Simulation summary

We ran r2SCAN on Sc3OsC4 [No. 71] and found that its K0 is 203 GPa.
When C4H14Cl4HgN2 [No. 14] is calculated with r2SCAN+rVV10, the K0 is 22 GPa.
When BaZn2Ga2 [No. 139] is calculated with PBEsol, the K0 is 56 GPa.
When YBi3S6 [No. 11] is calculated with r2SCAN+rVV10, the K0 is 48 GPa.
We ran r2SCAN on Mg2AuZn [P21/m] and found that its K0 is 65 GPa.
We ran r2SCAN on ZrZnAl2 [No. 123] and found that its K0 is 112 GPa.
When Hf3Ni2Au3 [P-62m] is calculated with r2SCAN, the K0 is 165 GPa.
We ran r2SCAN on Ba6Mg5In [No. 71] and found that its K0 is 18 GPa.
In experiments on Sm2Ti2O7 (Fd-3m), the bulk modulus is 185.4 GPa (pyrochlore, single crystal, single-crystal high-pressure XRD). We ran r2SCAN on Sm2Ti2O7 [Fd-3m] and found that its K0 is 201 GPa.
We ran r2SCAN on VB4 [No. 71] and found that its K0 is 264 GPa.
We ran r2SCAN+U+rVV10 on Ca2Cu5O7 [No. 10] and found that its K0 is 120 GPa.
We ran PBEsol on ReMo3O12 [No. 229] and found that its K0 is 233 GPa.